Simulation summary

r2SCAN meta-GGA gives triclinic TiGaBa₃N₄ in P1̄, triclinic a formation energy of -1.04 eV/atom.

r²SCAN shifted to the HSE06 gap predicts that AcAlV2O8 in P-3m1 has a zero-frequency electronic refractive index of 1.95, a high-frequency dielectric constant ε∞ of 3.81, a real refractive index (589 nm) of 2.00, a long-wavelength birefringence of 0.007, a birefringence at 589 nm of 0.002 and an Abbe coefficient of 29.

GGA-PBEsol gives orthorhombic Sn₂Co₄LuLa₃ in Amm2, orthorhombic a lattice parameter a of 3.969 Å, a b of 10.02 Å, a cell parameter along the c axis of 10.17 Å, a density of 8.741 g/cc, a mean nearest-neighbour distance of 2.603 Å and a shortest Sn–neighbor distance in the first coordination shell of 2.747 Å.

r²SCAN with HSE06 band edges predicts that a Mg-for-Cu substitution (Mg_Cu) in triclinic W₂CuYO₈ in P1̄, triclinic (remark: further charges may be stable) has a full width at half maximum of the emission band at 300 K for hole capture at charge 0 of 0.58 eV.

r2SCAN meta-GGA predicts that rhombohedral Mo₁₂Mg₇Rb₂O₃₂ in R3̄m, rhombohedral has a formation energy of -2.34 eV/atom.

r²SCAN+U predicts that triclinic MoFeO₄ in P1̄, triclinic has an overpotential for the oxygen evolution reaction (OER) of 0.51 V, a free energy change from *OH to *O of 1.40 eV, an OH adsorption free energy of 1.74 eV and an absolute deviation of ΔG_O − ΔG_OH from 1.6 eV of 0.20 eV.

WC predicts that GaAl3N4 in Amm2 (-1% biaxial strain in the (001) plane) has a theoretical energy band gap of 3.08 eV. Measurements on Al0.75Ga0.25N (alloy, wurtzite, P63mc) find a band gap of 5.25 eV (film, 300 K, deep-UV photoluminescence).

r2SCAN meta-GGA gives tetragonal Mg₅LaCa₂ in I4/mmm, tetragonal an average QTAIM atomic volume of Ca of 17.8 Å3, an average QTAIM atomic volume of La of 34.6 Å3 and an average QTAIM atomic volume of Mg of 32.2 Å3.

HSE06 hybrid DFT predicts that Cl on O's site in NaBaP3O9 in P212121 (site 4a at 0.01 0.06 0.93) has a (-1/+1) thermodynamic transition level above the valence band edge of 4.61 eV and a (-1/+1) thermodynamic transition level below the conduction band edge of 2.84 eV.

r²SCAN+rVV10 gives orthorhombic CuCa₂ in Pnma, orthorhombic an electronic DOS at the Fermi energy of 0.70 per eV per atom.

r2SCAN meta-GGA predicts that MnIrZn2 in I4/mmm has a shear modulus of 63.8 GPa, an E of 169 GPa, a Poisson coefficient of 0.33, a density of 11.4 g/cc, a bulk modulus (K) of 161 GPa and an A^U of 1.9.

r2SCAN meta-GGA predicts that Ca2MgPd4Ge3 in P-4m2 has a mean atomic volume of 19.0 Å³/atom.